Q: What does r²SCAN give for NbO₂ (C2/m)?
A: The E_form is -2.75 eV/atom.
In experiments on Nb2O4 (I41/a), the formation enthalpy is -387.8 kcal/mol (298 K).

Q: What does r²SCAN give for S₄Sc₃Y₂ (P3̄m1)?
A: The E_form is -1.92 eV/atom.

Q: What does optB88-vdW give for monoclinic Ni₃Ta?
A: The E_form is -0.38 eV/atom.

Task: estimate the r²SCAN result for AlHfSc₁₄ (Amm2).
Answer: E_form 0.01 eV/atom

Q: What does r²SCAN give for Au₈Ba₃ (Immm)?
A: The E_form is -0.67 eV/atom.

Q: What does r²SCAN give for PtSSn (P2₁3)?
A: The E_form is -0.66 eV/atom.

Task: estimate the r2SCAN+SOC result for C₂ScTa (R3̄m).
Answer: E_form -0.89 eV/atom

Task: estimate the r²SCAN result for CuGdMg₂ (Cmcm).
Answer: E_form -0.14 eV/atom

Task: estimate the r²SCAN result for AuYb (Pm3̄m).
Answer: E_form -0.92 eV/atom

Task: estimate the r²SCAN result for Au₂O₅Ru (Pmmm).
Answer: E_form -0.37 eV/atom

Task: estimate the MS2 result for Zr2Rh2AsP (P-4m2) (remark: doubtful: it includes the strain energy of another functional's geometry).
Answer: E_form -1.02 eV/atom

Task: estimate the PBEsol result for SSe₄Sn₄ (Cm).
Answer: E_form -0.39 eV/atom

Q: What does r2SCAN+U+rVV10 give for Br₆LiRb₂Ti (C2/m)?
A: The E_form is -1.76 eV/atom.

Q: What does r²SCAN give for ZrP (Fm-3m)?
A: The E_form is -1.51 eV/atom.

Task: estimate the r²SCAN result for AlGe₂N₄ (I4̄2d).
Answer: E_form -0.32 eV/atom

Task: estimate the r2SCAN+rVV10 result for CrS₄Zn₂ (Ama2) (remark: doubtful: it includes the strain energy of another functional's geometry).
Answer: E_form -0.57 eV/atom

Task: estimate the r2SCAN+rVV10 result for Ga₂STe₂ (Cc).
Answer: E_form -0.47 eV/atom

Q: What does r2SCAN+rVV10 give for Cl₆InSrTl (P3̄1c)?
A: The E_form is -1.86 eV/atom.

Q: What does r²SCAN give for Au₂CuF₆ (C2/c)?
A: The E_form is -1.25 eV/atom.

Task: estimate the r2SCAN+rVV10 result for Cl₂O₆S₂Zn (P3̄).
Answer: E_form -1.30 eV/atom

Q: What does r²SCAN give for GaNiV₄ (Cmmm)?
A: The E_form is -0.24 eV/atom.

Q: What does AM05 give for Nb5Ga3 (I4/mcm)?
A: The E_form is -0.38 eV/atom.
Experiment gives Nb5Ga3 (I4/mcm) a formation enthalpy of -212 kJ/mol (by direct synthesis calorimetry).

Q: What does PBEsol give for Pt₄Sc₅Zn (P4/mmm)?
A: The E_form is -1.05 eV/atom.

Task: estimate the r²SCAN result for CeS₃Tm (P2₁/m).
Answer: E_form -2.42 eV/atom